With PBE, we obtain for CsCl-type rhodium aluminide an E$_f$ of -1.08 eV/atom. When RhAl (Pm-3m) is measured, the formation enthalpy is -212.7 kJ/mol (powder, direct synthesis calorimetry).

Calculations on Ag1 Ga1 Mo2 O8 (P-3m1) with r2SCAN yield a cell volume per atom of 14.6 Å³ per atom.

With r²SCAN+rVV10, we obtain for cubic Nb$_3$Sn(110) deposited on cubic La$_2$Hf$_2$O$_7$(110) a shortest nearest-neighbor distance across the interface of 2.06 Å and a dipole potential step across the interface of 1.19 eV.

Calculations on indium fluoride (Cmcm) with r2SCAN yield an effective mass of electrons along the crystallographic c axis of 0.52 m_0, an electron effective mass along [100] of 0.53 m_0 and an electron mass parallel to the b-axis of 0.55 m_0.

With r²SCAN+rVV10, we obtain for zinc-blende ZnTe (temp. 600 K) a heat-carrier mean free path (median) of 170 nm, a median speed of heat-carrying phonons of 2.1 km/s and a median lifetime of heat-carrying phonons of 94 ps.

With r2SCAN, we obtain for F6 Ga1 Rb3 (P-1) a single-crystal elastic constant C24 of -1.0 GPa, a single-crystal elastic constant C25 of -3.7 GPa, a single-crystal elastic constant C26 of -6.2 GPa, a single-crystal elastic constant C34 of -7.5 GPa, a single-crystal elastic constant C35 of -4.6 GPa and a single-crystal elastic constant C36 of -1.9 GPa.

With HSE06, we obtain for the (21-30) surface plane of lanthanum indate (P6$_3$cm) (terminated by In$_{0.5}$O (out of LaInO$_3$) over half a layer of O, LaIn$_{0.5}$O (out of LaInO), half a layer of O and LaInO$_3$, from the bulk band edges) a conduction band minimum below the vacuum level of 2.73 eV.

Calculations on Rb1 S1 Se2 Sn1 (P-1) with MVS yield a theoretical maximum gap around the Fermi energy of 1.983 eV and a theoretical E$_{LUMO}$ − E$_{HOMO}$ of 1.983 eV.